{"compound": "Immm LiC(101) on Fm-3m NaCl(100)", "method": "r2SCAN+rVV10 with HSE06 band edges", "valence band discontinuity ΔE_v (positive if higher in the film) [eV]": 1.39, "conduction band discontinuity ΔE_c (positive if higher in the film) [eV]": -0.654}
{"compound": "PbSb2O6-type SrSb2O6", "space_group": "P-31m", "method": "r2SCAN+rVV10", "volume per atom [Å³ per atom]": 14.3, "observed": "volume 14.35 Å³/atom (294 K, diffraction)"}
{"compound": "TlBa2TaO6", "space_group": "I4/m", "method": "r2SCAN shifted to the HSE06 gap", "refractive index extrapolated to infinite wavelength": 2.11, "high-frequency dielectric constant": 4.46, "index of refraction n for 589 nm light": 2.17, "optical anisotropy Δn in the long-wavelength limit": 0.008, "Δn at 589 nm": 0.009, "Abbe number": 27}
{"compound": "BaRu2Al9", "space_group": "P6/mmm", "method": "r2SCAN meta-GGA", "distance between the nearest ruthenium and aluminum atoms [Å]": 2.36, "distance between the nearest barium and aluminum atoms [Å]": 3.64}
{"compound": "AgMgZn2Se4", "space_group": "I-42m", "method": "r2SCAN+rVV10", "phonon cutoff frequency [1/cm]": 302, "mean vibrational frequency [1/cm]": 148, "T_D derived from the average phonon frequency [K]": 285, "largest phonon DOS gap [1/cm]": 49, "zero-point vibrational energy [meV/atom]": 27.6, "heat capacity per unit mass at constant volume and 298 K [kJ/(kg K)]": 0.327}
{"compound": "TiTaGe", "space_group": "Pmmn", "method": "BEEF-vdW", "density of states within about 0.2 eV of the Fermi energy [states/eV per atom]": 0.672}
{"compound": "U2Mo3Si4 (010) surface", "space_group": "P21/c", "system": "UMo-terminated, with Si beneath", "method": "r2SCAN meta-GGA", "work function [eV]": 3.09}
{"compound": "La2Ir4InGe3", "space_group": "P-4m2", "method": "r2SCAN meta-GGA", "Ge 4p PDOS at E_F (states/eV/Ge atom)": 0.42}
{"compound": "Cs2OsOCl5", "space_group": "I4mm", "method": "r2SCAN+rVV10", "spacing between the uppermost valence band and the next one of like spin [eV]": 0.00}
{"compound": "MgBe8C3N2 (0001) surface", "space_group": "P-3m1", "method": "r2SCAN meta-GGA", "surface formation energy [J/m^2]": 1.53}
{"compound": "brenkite (Ca2(CO3)F2)", "method": "r2SCAN shifted to the HSE06 gap", "refractive index extrapolated to infinite wavelength": 1.60, "high-frequency dielectric constant": 2.56, "index of refraction n for 589 nm light": 1.61, "optical anisotropy Δn in the long-wavelength limit": 0.090, "Δn at 589 nm": 0.094, "Abbe number": 75, "observed": "refractive index 1.525 (brenkite, at 589 nm, least principal value)"}
{"compound": "MnAl12", "space_group": "Im-3", "system": "at 10 GPa", "method": "r2SCAN meta-GGA", "length of lattice vector a [Å]": 7.203, "calculated density [g/cm^3]": 3.366, "mean NN distance [Å]": 2.577, "shortest Al–X distance (X in the first shell) [Å]": 2.577, "first-shell Al bond distance (max.) [Å]": 2.779, "change in cell volume [%]": -8.018, "observed": "MnAl12 (1/0 cubic approximant, Im-3) at ambient pressure: a = 7.5 Å"}
{"compound": "WMoS2Te2", "space_group": "P-3m1", "system": "Br substituting for Te (site 2 of 2), 6.25% Br", "method": "r2SCAN+rVV10", "calculated energy gap between occupied and unoccupied states [eV]": 0.000}
{"compound": "CaAl2O4", "space_group": "P21/m", "method": "r2SCAN meta-GGA", "magnetic moment per atom [Bohr magnetons per atom]": 0.00}
{"compound": "Co3Pd5", "space_group": "P4/mmm", "method": "r2SCAN meta-GGA", "volume dependence of the magnetic moment, ∂ln m/∂ln V": 0.10, "bulk modulus (K) [GPa]": 178}
{"compound": "C24H40O2", "space_group": "P-1", "method": "r2SCAN+rVV10", "stiffness coefficient c44 [GPa]": 8.9, "stiffness coefficient c55 [GPa]": 5.2, "stiffness coefficient c66 [GPa]": 6.2, "stiffness coefficient c14 [GPa]": 0.1, "stiffness coefficient c15 [GPa]": -0.1, "stiffness coefficient c16 [GPa]": 0.1}
{"compound": "melt-quenched amorphous In0.6Zn0.27Ga0.13O1.365", "method": "r2SCAN+rVV10", "remark": "a learned potential made the glass; this method failed its lab check; its conductivities tend to be low", "Allen–Feldman thermal conductivity κ_AF at T = 600 K [W/mK]": 0.865}
{"compound": "YRuRh2C", "space_group": "Cmmm", "system": "Ag substituting for Rh (Ag_Rh), 1 out of 12", "method": "r2SCAN meta-GGA", "density of states within about 0.4 eV of the Fermi energy [states/eV per atom]": 0.478}
{"compound": "BaIr2O6", "space_group": "P-31m", "method": "HSE06 hybrid DFT", "remark": "doubtful: it includes the strain energy of another functional's geometry", "heat of formation [eV atom⁻¹]": -1.19}
{"compound": "Tl3Br7Cl", "space_group": "Cm", "method": "r2SCAN+rVV10", "average Bader volume of Tl [Å³]": 21.1, "average Bader volume of Br [Å³]": 36.8, "average Bader volume of Cl [Å³]": 29.6}
{"compound": "W3Se5Te", "space_group": "Cm", "method": "GFN1-xTB (tight binding)", "remark": "doubtful: it relaxed to a cell whose proportions differ from the given one's by over 8%", "hole conductivity effective mass (directional harmonic mean) [m0]": 0.903}
{"compound": "RbNdO2", "space_group": "R-3m", "system": "temperature: 300 K", "method": "r2SCAN meta-GGA", "50% thermal conductivity accumulation frequency [1/cm]": 82, "90% thermal conductivity accumulation frequency [1/cm]": 165}
{"compound": "Ca4Ag3Ge", "space_group": "R-3m", "method": "r2SCAN meta-GGA", "volume per atom [Å³ per atom]": 24.6}
{"compound": "BiTiS3", "space_group": "Pnma", "method": "r2SCAN+rVV10", "bulk modulus [GPa]": 45}
{"compound": "Pb4O(PO4)2", "space_group": "P21/c", "method": "r2SCAN meta-GGA", "heat of formation [eV atom⁻¹]": -1.97}
{"compound": "TaCoGe2", "space_group": "P4/nmm", "system": "at the lattice parameters of HfCoGe2", "method": "DFT-LDA", "density of states within about 0.2 eV of the Fermi energy [states/eV per atom]": 0.607}
{"compound": "Sr4Y3Sc5O16", "space_group": "Pm", "method": "r2SCAN+D3(BJ)-ATM", "direction-averaged optical dielectric constant": 4.065, "direction-averaged n(0)": 2.016}
{"compound": "Ca2PdCu", "space_group": "P21/m", "system": "(001) surface, ending in Ca over Pd", "method": "r2SCAN meta-GGA", "surface relaxation Δz of the outer Ca atoms (relative to the slab center, outward positive) [Å]": -0.22}
{"compound": "TaVO5", "space_group": "Pnma", "method": "r2SCAN meta-GGA", "modulus of elasticity in shear [GPa]": 47.6, "Young modulus [GPa]": 127, "Poisson's ratio (μ)": 0.33, "calculated density [g/cm^3]": 4.50, "bulk modulus (K) [GPa]": 123, "elastic anisotropy (universal index)": 0.28}
{"compound": "α-Y2Si2O7", "space_group": "P-1", "method": "r2SCAN meta-GGA", "heat of formation [eV atom⁻¹]": -3.50}
{"compound": "ScAuGa2", "space_group": "Cmcm", "method": "r2SCAN meta-GGA", "modulus of elasticity in shear [GPa]": 44.5, "Young modulus [GPa]": 118, "Poisson's ratio (μ)": 0.32, "calculated density [g/cm^3]": 9.01, "bulk modulus (K) [GPa]": 109, "elastic anisotropy (universal index)": 0.57}
{"compound": "YIr2Al10", "space_group": "Cmcm", "method": "r2SCAN meta-GGA", "Y 4d PDOS at E_F (states/eV/Y atom)": 0.68, "Ir 5d PDOS at E_F (states/eV/Ir atom)": 0.23, "Al 3p PDOS at E_F (states/eV/Al atom)": 0.18}